When tetragonal La5AgSe8 (I-4, no. 82) is calculated with r2SCAN+rVV10, the calculated VBM–CBM gap is 1.7 eV.

When MgV4O9 (P4/n) is calculated with hybrid DFT (HSE06), the calculated VBM–CBM gap is 3.9 eV.

We ran optB86b-vdW on Heusler Co2MnGa (Fm-3m) (-0.8% uniaxial strain along [110]) and found that its calculated VBM–CBM gap is 0.0 eV. Experimentally, unstrained Co2MnGa (Fm-3m) has a band gap of 0 eV (a metal, no gap).

We ran hybrid DFT (HSE06) on monoclinic Ba2CeAg2Se5 (C2/m, no. 12) and found that its calculated VBM–CBM gap is 1.2 eV.

We ran hybrid DFT (HSE06) on palladinite (PdO) and found that its calculated VBM–CBM gap is 0.9 eV. In experiments on it, the optical gap is 0.6 eV (298 K, diffuse reflectance).

When Ba2CoTaO6 (Immm) is calculated with hybrid DFT (HSE06), the calculated VBM–CBM gap is 2.4 eV.

We ran hybrid DFT (HSE06) on orthorhombic TiRh2Sn (Fmmm, no. 69) and found that its calculated VBM–CBM gap is 0.0 eV.

When tetragonal Hf2ZnCd (P4/mmm, no. 123) (in the Hf2ZnIn lattice) is calculated with hybrid DFT (HSE06), the calculated VBM–CBM gap is 0.0 eV.